Simulation summary

r²SCAN+rVV10 gives AuAsO2 (C2, monoclinic) a volume per atom of 17.2 Å³/atom. PET-OMat-S (machine-learned potential) predicts that PdIr3GeSi3 (R3, rhombohedral) has a volume per atom of 14.1 Å³/atom. DFT (r2SCAN) gives Pd3In (Pm-3m, cubic) a volume per atom of 16.0 Å³/atom. DFT (r2SCAN) predicts that HfRhCu2 (I4/mmm, tetragonal) has a volume per atom of 14.2 Å³/atom. DFT (PBEsol) gives Fe8Au (Immm, orthorhombic) (spin-restricted) (remark: doubtful: the cells may differ in a second way, such as a distortion that only some of them made, so their differences needn't come from the stated change) a volume per atom of 10.7 Å³/atom. SevenNet-0 (machine-learned potential) predicts that TiAgGa (P63/mmc, hexagonal) ((0001) biaxial strain, ε = +1%) has a volume per atom of 17.0 Å³/atom. r²SCAN+rVV10 predicts that spinel zinc cobaltite has a volume per atom of 9.3 Å³/atom. DFT (PBEsol) gives LuH2O2Cl (P21/m, monoclinic) a volume per atom of 11.2 Å³/atom. Experimentally, it has a volume of 11.46 Å³/atom (140 K, diffraction). DFT (PBEsol) predicts that PtCu3 (P4/nmm, tetragonal) has a volume per atom of 12.3 Å³/atom. r²SCAN+rVV10 predicts that Cs3Y3HfS8 (R-3m, rhombohedral) has a volume per atom of 29.4 Å³/atom. DFT (r2SCAN) gives Li4NpO5 (I4/m) a volume per atom of 9.8 Å³/atom. PET-MAD-S 1.6+D3(BJ) (machine-learned potential) predicts that C4H4N8 (P21/c) (at 6 GPa) has a volume per atom of 8.2 Å³/atom. In the lab, C4H4N8 (P21/c) at ambient pressure shows a volume of 10.18 Å³/atom (100 K, diffraction). HISS gives sphalerite (zinc(II) sulfide) a volume per atom of 19.6 Å³/atom. Experiment gives ZnS (F-43m) a volume of 19.09 Å³/atom (diffraction). DFT (r2SCAN) predicts that YMg16Al12 (I-43m, cubic) has a volume per atom of 19.8 Å³/atom. DFT (r2SCAN) gives UW3N8 (Pm-3m, cubic) a volume per atom of 10.3 Å³/atom. hybrid DFT (HSE06) predicts that W5Mo4 (I4/mmm, tetragonal) ((100) biaxial strain, ε = -3%) has a volume per atom of 15.0 Å³/atom.